First-principles data

compound & space group & case & measured & method & remark & result \\
\hline
monoclinic EuPSe3 & P21/c & - & volume 26.50 Å³/atom (diffraction) & r2SCAN+rVV10 & - & volume per atom 26 A^3/atom \\
cubic AgCdIrH6 & F-43m & - & - & PBEsol & - & directional harmonic mean hole mass ⟨1/m_h*⟩⁻¹ 0.841 m₀; Voigt–Reuss–Hill shear modulus 4.93 GPa; polycrystalline Young's modulus (Hill) 14.51 GPa; C11 100.8 GPa; C12 75.42 GPa \\
α-NbO2 & I41/a & (100) surface, ending in O over O and Nb & - & r2SCAN & - & mean in-plane tensile surface stress 0.4 N/m \\
monoclinic Sr2ScHfAs4 & P2/m & - & - & r2SCAN+rVV10 & - & elastic constant C44 53.5 GPa; elastic constant C55 53.0 GPa; elastic constant C66 39.6 GPa; elastic constant C15 -22.6 GPa; elastic constant C25 23.2 GPa; elastic constant C35 -0.3 GPa \\
rhombohedral MgZn6O7 & R3 & - & - & HSE06 & - & magnetic moment 0.0 μB/atom \\
cubic Rh3Ni(111) slab & Pm-3m & 8.6 Å film & - & r2SCAN & doubtful: it includes the strain energy of another functional's geometry & γ_surf 2.0 J m-2 \\
triclinic BiZrO4 & P-1 & - & - & r2SCAN & - & modulus of elasticity in shear 43 GPa; Young's modulus 114 GPa \\
triclinic C8H8HoNO9 & P-1 & - & - & r2SCAN+rVV10 & - & bulk modulus K 32 GPa \\
orthorhombic Sc2GaAl2N5 & Imm2 & neutral gallium self-interstitial, 50-atom cell, from the pure elements & - & HSE06 & doubtful: it includes the strain energy of another functional's geometry & E_f 6.8 eV \\
tetragonal Sc3AgAu2 & P4/mmm & - & - & r2SCAN & - & wavelength of the reflectance dip 520 nm; R_min at the reflectivity dip 25 % \\
monoclinic Ag2In2Te3Se & C2 & - & - & PBEsol & - & heat of formation -0.3 eV/atom \\
monoclinic AgCdInS3 & Cm & S 2p3/2 core level & - & HSE06 & - & E_B measured from E_VBM 160.80 eV \\
orthorhombic Ta3Mn & Cmmm & - & - & r2SCAN & - & N(E) within ~0.2 eV of E_F 0.770 states/eV per atom; average electron speed at the Fermi level 4.815 10⁵ m/s \\
orthorhombic ordered Cd0.25Zn0.75O & Pmn21 & zinc self-interstitial, in the growth that favours it most & - & r2SCAN with HSE06 band edges & further charges may be stable & formation energy in the 0 charge state with the Fermi level at the valence band maximum 2.41 eV \\
orthorhombic CsPSSe2 & Immm & +1.6% uniaxial strain along [100], other dimensions held & - & MS1 & - & calculated VBM–CBM gap 2.0 eV \\
trigonal Ba3CaRu2O9 & P-3m1 & - & - & r2SCAN & - & phonon free energy at 50 K 57 meV atom⁻¹; phonon free energy at 100 K 54 meV atom⁻¹; phonon free energy at 200 K 43 meV atom⁻¹; phonon free energy at 298 K 22 meV atom⁻¹; phonon free energy at 600 K -77 meV atom⁻¹; phonon free energy at 1000 K -266 meV atom⁻¹ \\
Y2ScGe2 & P4/mbm & - & - & isotropic Eliashberg theory in r2SCAN & - & isotropic Eliashberg T_c (r2SCAN) 2.6 K \\
HgTe & F-43m & - & volume 33.85 Å³/atom (diffraction) & optPBE-vdW & - & volume per atom 37 A^3/atom \\
monoclinic Ba7Bi4O & C2/m & - & - & r2SCAN+rVV10 & - & heat of formation -1.4 eV/atom \\
orthorhombic BaAu3In2 & Cmcm & - & - & r2SCAN & - & calculated VBM–CBM gap 0.0 eV \\
ε-niobium nitride & P63/mmc & - & - & r2SCAN & - & average Bader charge of Nb 1.77 e; average Bader charge of N -1.77 e \\
monoclinic Ca3Mg2Al4 & C2/m & - & - & r2SCAN & - & free-carrier plasma frequency 3.13 eV; root mean square (RMS) electron velocity on the Fermi surface 5.29 ×10⁵ m/s; ρ·λ 28.5 ×10⁻¹⁶ Ω m²; ħω_p,min 2.65 eV; maximum plasma frequency 3.57 eV; ρλ product along the best axis 23.5 ×10⁻¹⁶ Ω m² \\
BaBePH & P3m1 & (11-20) surface, 17.9 Å film & - & vdW-DF3-opt1 & - & surface ionization potential 3.9 eV \\
trigonal CsNpVBr6 & P312 & - & - & r2SCAN+U & - & 5p orbital population per Cs atom (occupied states) 6.0; band center ε_5p − E_VBM of occupied Cs states -8.08 eV; 6d orbital population per Np atom (occupied states) 1.7; 5f orbital population per Np atom (occupied states) 4.2; band center ε_5f − E_VBM of occupied Np states -0.45 eV; 3d orbital population per V atom (occupied states) 3.6 \\